According to r2SCAN, CaC2As2 [P-1] has an E_f of -0.46 eV atom⁻¹. According to r2SCAN+rVV10, NbS2 [R-3m] has an imaginary part of the dielectric constant due to interband transitions at 0.5 eV of 0.51, an imaginary part of the dielectric constant due to interband transitions at 0.75 eV of 4.6, an imaginary part of the dielectric constant due to interband transitions at 1 eV of 11, an imaginary part of the dielectric constant due to interband transitions at 1.25 eV of 10, an imaginary part of the dielectric constant due to interband transitions at 1.5 eV of 10 and an imaginary part of the dielectric constant due to interband transitions at 2 eV of 5.2. At the r2SCAN+rVV10 level, CsNb3SBr7 [P21/c] shows an EFG tensor eigenvalue Vzz for Cs of -5.67 ×10²¹ V/m², an asymmetry parameter η of the Cs EFG tensor of 0.05, a Cs quadrupolar coupling constant CQ (absolute value) of 0.470 MHz, a position of the highest-frequency peak in the cesium NQR spectrum of 0.101 MHz, an EFG tensor eigenvalue Vzz for S of 3.77 ×10²¹ V/m² and an asymmetry parameter η of the S EFG tensor of 0.12. When it is measured, the quadrupole coupling is 0.25 MHz (for Cs, roughly, for ¹³³Cs, at room temperature, by magic-angle-spinning NMR, on a polycrystal). At the v2-sregTM level, CaMg [Pm-3m] shows an electronic DOS in a window of about ±0.2 eV centered on the Fermi energy of 0.903 states/eV per atom and a Fermi-surface average of vF of 5.659 10⁵ m/s. According to r2SCAN+U, W2Fe3Sr5O15 [I4/m] has a mean Sr Bader volume of 15.8 Å^3, a mean Fe Bader volume of 7.8 Å^3, a mean W Bader volume of 8.4 Å^3 and a mean O Bader volume of 12.7 Å^3. According to r2SCAN, PuF3 [P6_3/mmc] has a B/G of 3.14, a longitudinal acoustic velocity of 4.43 km s⁻¹, a transverse acoustic velocity of 2.10 km s⁻¹, an average sound velocity of 2.36 km s⁻¹, a θD of 298 K and a lower limit of lattice thermal conductivity of 0.87 W/(m·K). According to r2SCAN+U, CrPO4F [P-1] has a TC of 47 K, a magnetic transition temperature (MFA) of 63 K, an asymptotic Curie temperature of 63 K, a bandwidth of the spin-wave dispersion of 29 meV, a magnon stiffness of 61 meV Å² and an exchange stiffness of 0.61 pJ/m. At the PET-OMat-S (machine-learned potential) level, IrMoTaTi [F-43m] shows an E_f of -0.57 eV atom⁻¹. According to DD-PBE0, La4N2S3 [C2/c] (ε_[010] = +1.5%, uniaxial) has a calculated band gap Eg of 2.74 eV. At the r2SCAN+rVV10 with HSE06 band edges level, Pd(001) on HfO2(101) (tetragonal zirconia structure) shows a barrier height ΦBn of 2.92 eV. At the r2SCAN level, BiAg5Se6 [C2/m] shows a colour parameter L* of 65, an a* of 12, a CIELAB b* (+ yellow, − blue) of -2 and a C* of 12. At the PBEsol+DMFT level, Pd6Pt [C2/m] shows a highest long-lived on-site d-electron moment in the paramagnetic (PM) phase of 0.107 μ_B, a largest unscreened (instantaneous) d-shell local moment of 0.745 μ_B and a quasiparticle mass renormalisation of 1.163. According to r2SCAN, MgLaGe2 [I4_1/amd] has a dNN(Ge–Ge) of 2.43 Å, a nearest-neighbour Mg–Ge distance of 2.80 Å and a nearest-neighbour La–Ge distance of 3.25 Å. According to r2SCAN+rVV10, Cd2Zn2SeS3 [C2] has a maximum directional lattice thermal conductivity at room temperature from the Boltzmann transport equation with r2SCAN of 8.15 W/(m·K). At the r2SCAN level, PdRhZrSc [F-43m] shows an imaginary part of the dielectric constant due to interband transitions at 0.5 eV of 89, an imaginary part of the dielectric constant due to interband transitions at 0.75 eV of 32, an imaginary part of the dielectric constant due to interband transitions at 1 eV of 19, an imaginary part of the dielectric constant due to interband transitions at 1.25 eV of 17, an imaginary part of the dielectric constant due to interband transitions at 1.5 eV of 14 and an imaginary part of the dielectric constant due to interband transitions at 2 eV of 7.5. According to TASK, HfO2 [Pa-3] has a calculated band gap Eg of 5.18 eV. When HfO2 (monoclinic, P21/c) is measured, the band gap is 5.8 eV. At the r2SCAN+rVV10 level, HgAg2SiSe3S [Cm] shows a bulk elastic modulus of 46 GPa. At the Boltzmann equation in PET-MAD, on a structure that the potential relaxed and DFT didn't level, SnSe2 [P-3m1] (temperature: 300) shows a direction-averaged lattice thermal conductivity at room temperature from the phonon BTE with a machine-learning interatomic potential of 5.09 W/(m·K), a largest principal value of the lattice thermal conductivity tensor at room temperature (machine learning interatomic potential, phonon BTE) of 7.30 W/(m·K), a Boltzmann-transport lattice thermal conductivity κl along the poorest-conducting direction at room temperature from a machine-learned force field of 0.65 W/(m·K), a κL anisotropy (max/min) at room temperature from the phonon BTE with an ML potential of 11.20, an isotropic average of κl at room temperature in the absence of isotopic disorder (MLFF-based Boltzmann transport calculation) of 5.17 W/(m·K) and a phonon ⟨Γ/ω⟩ at room temperature (MLIP, BTE) of 1.96 %. In the lab, SnSe2 (P-3m1) shows a thermal conductivity of 0.9 W/(m K) (single crystal, along c, 300 K, laser flash). At the r2SCAN+rVV10 level, Mg4MnSe5 [I-4] (remark: without LO-TO splitting) shows a highest optical phonon frequency at Γ of 298 cm^-1. According to r2SCAN, PuAc3Rb3O8 [R-3m] has an electron mass m* in the basal (ab) plane of 6.8 m_0 and an electron effective mass along c of 30 m_0. At the r2SCAN+U level, CuMn2O6 [P-31m] shows a local magnetic moment on Cu of -0.97 μ_B, a local magnetic moment on Mn of 2.52 μ_B and a local magnetic moment on O of -0.29 μ_B. At the r2SCAN+rVV10 level, Np2LiK2S6 [C2/m] shows a b-axis hole mass mh,b of 1.6 m_0, a m* of holes at 2° from the a-axis of 4.7 m_0 and a hole effective mass mh* at 2° from the (001) normal of 19 m_0. At the r2SCAN+U level, MnNiDy2O6 double perovskite (T = 600 K) shows a cubic-to-harmonic force ratio in percent at classical thermal displacements of 20, a percent of heat-carrying phonon scattering due to four-phonon processes of 10 and a percentage contribution of tunneling to thermal conductivity of 15. According to r2SCAN, Al4Mg2Si5O18 [Cccm] (T = 300 K) has a phonon thermal conductivity in the a direction inside one 100 nm grain of 3.5 W/(m·K), a grain-interior phonon thermal conductivity parallel to b at 100 nm grain size of 3.6 W/(m·K) and a lattice thermal conductivity along the c axis within a single 100 nm grain of 5.2 W/(m·K).